DFT results

Compound	Space group	System	experiment	Method	Remark	Result
rhombohedral BaNiCu2	R-3m, No. 166	-	-	HSE06	-	average DOS within approximately ±0.2 eV of the Fermi level 0.400 states/eV per atom; mean magnitude of the group velocity on the Fermi surface 6.149 10⁵ m/s; VRH shear modulus G 19.51 GPa; modulus of elasticity (Hill average) 52.24 GPa; stiffness matrix element C11 121.9 GPa; stiffness matrix element C12 48.04 GPa
rock salt SnS	Fm-3m, No. 225	-	SnS (Pnma): formation enthalpy = -100 kJ/mol	MACE-MPA-0 (machine-learned potential)	-	ΔHf -0.4 eV per atom
AlN	-	Be–C complex (Be_Al–C_N)	-	HSE06	Be_Al–C_N(+6) can rearrange into a lower defect; Be_Al–C_N(+6) may not be converged; shallow levels aren't counted	q_max (most positive stable charge) 6 e
MgSnF4	P-1	holes	-	HSE06 with spin–orbit coupling	-	peak relaxation-time-normalized power factor at 300 K 9.6 ×10¹⁰ W/(m K² s); peak relaxation-time-normalized power factor at 600 K 20 ×10¹⁰ W/(m K² s); peak relaxation-time-normalized power factor at 900 K 28 ×10¹⁰ W/(m K² s)
orthorhombic SrAl2S4	Fddd, No. 70	at 600 K	-	r2SCAN	-	cutoff frequency for 50% of the phonon heat transport in 100 nm grains 50 cm-1; cutoff frequency for 90% of the phonon heat transport in 100 nm grains 235 cm-1
monoclinic BaYF5	P21/m, No. 11	-	-	r2SCAN	-	electron density-of-states effective mass 0.67 mₑ; effective DOS Nc (T = 300 K) 1.4e+19 per cm³; energy separation to the next conduction band 0.85 eV; hole eff. mass 3.8 mₑ; mh* (DOS) 7.2 mₑ; effective density of states for holes at T = 300 K 4.9e+20 per cm³
Al7BN8	Cm	interstitial P	-	DD-RSH-CAM	-	trap level Et − Ev (+/0) 3.65 eV; trap depth Ec − Et (+/0) 2.32 eV; trap level Et − Ev (0/-) 3.79 eV; trap depth Ec − Et (0/-) 2.17 eV; trap level Et − Ev (-/3-) 4.69 eV; trap depth Ec − Et (-/3-) 1.27 eV
cubic Zr3NbN	Pm-3m, No. 221	-	-	r2SCAN	-	average QTAIM charge of Zr 1.10 e; average QTAIM charge of Nb -1.29 e; average QTAIM charge of N -2.02 e